DFT results

ordered AlAs<sub>0.25</sub>Sb<sub>0.75</sub> [Amm2, #38] was studied in DFT (PBEsol), where its reciprocal of the direction-averaged inverse hole effective mass equals 0.195 m_0, its isotropic shear modulus μ (Hill approximation) equals 30.67 GPa, its isotropic Young's modulus in the Voigt–Reuss–Hill (VRH) scheme equals 78.04 GPa, its VRH Poisson's ratio equals 0.272 and its Vickers hardness H<sub>V</sub> from an empirical formula equals 4.631 GPa. CaMgGe2O6 [R-3] was studied in DFT (PBEsol) (remark: doubtful), where its reciprocal of the direction-averaged inverse hole effective mass equals 7.359 m_0. rubidium azide [P4/mmm, #123] (at 8 GPa) was studied in DFT (PBEsol) (remark: doubtful), where its reciprocal of the direction-averaged inverse hole effective mass equals 1.583 m_0. Within DFT (PBE), ordered In<sub>0.5</sub>Al<sub>0.5</sub>P [P-4m2, #115] is found to have a reciprocal of the direction-averaged inverse hole effective mass of 0.244 m_0. 3R-copper(I) aluminate was studied in DFT (PBEsol) (remark: doubtful), where its reciprocal of the direction-averaged inverse hole effective mass equals 2.252 m_0. In experiments on it, the hole mass is 0.6 m_e (delafossite 3R, single crystal, in the basal plane, 300 K, ARPES). antifluorite rubidium selenide (-2.25% biaxial strain in the (001) plane) was studied in WC (remark: doubtful), where its reciprocal of the direction-averaged inverse hole effective mass equals 2.233 m_0. Within DFT-LDA, cubic perovskite thallium manganese fluoride (+0.75% uniaxial strain along [001]) (remark: doubtful) is found to have a reciprocal of the direction-averaged inverse hole effective mass of 3.181 m_0. Within GLLB-SC, ordered Ga<sub>0.75</sub>Al<sub>0.25</sub>P [P-43m, #215] is found to have a reciprocal of the direction-averaged inverse hole effective mass of 0.279 m_0. Within AM05, rutile stannic oxide is found to have a reciprocal of the direction-averaged inverse hole effective mass of 1.405 m_0. Within RPBE, ordered MgAl<sub>0.5</sub>In<sub>0.5</sub>PO<sub>5</sub> [P2<sub>1</sub>, #4] (remark: doubtful) is found to have a reciprocal of the direction-averaged inverse hole effective mass of 5.046 m_0. Within r2SCAN meta-GGA, delafossite copper indium oxide (remark: doubtful) is found to have a reciprocal of the direction-averaged inverse hole effective mass of 3.081 m_0. Within vdW-DF-C09, In2Al3Ga3As8 [C2] is found to have a reciprocal of the direction-averaged inverse hole effective mass of 0.120 m_0. In2AlP3 [Imm2] was studied in DFT (PBEsol), where its reciprocal of the direction-averaged inverse hole effective mass equals 0.223 m_0, its isotropic shear modulus μ (Hill approximation) equals 36.37 GPa, its isotropic Young's modulus in the Voigt–Reuss–Hill (VRH) scheme equals 93.58 GPa, its VRH Poisson's ratio equals 0.286 and its Vickers hardness H<sub>V</sub> from an empirical formula equals 5.492 GPa. Ca<sub>2</sub>In<sub>2</sub>O<sub>5</sub> [Ima2, #46] was studied in DFT (PBEsol) (remark: doubtful), where its reciprocal of the direction-averaged inverse hole effective mass equals 0.882 m_0. normal spinel magnesium aluminum oxide was studied in LAK, where its reciprocal of the direction-averaged inverse hole effective mass equals 2.509 m_0. Within DFT-LDA, Rb<sub>3</sub>TaO<sub>8</sub> [I-42m, #121] (remark: doubtful) is found to have a reciprocal of the direction-averaged inverse hole effective mass of 3.576 m_0.